Formula  Space group  Functional  Atomic volume [Å3/atom]  experiment
coesite (SiO2)  C2/c  r²SCAN  11.5  volume = 11.39 Å³/atom (diffraction)
CuCoGaF6  #163  r2SCAN+U  12.0  -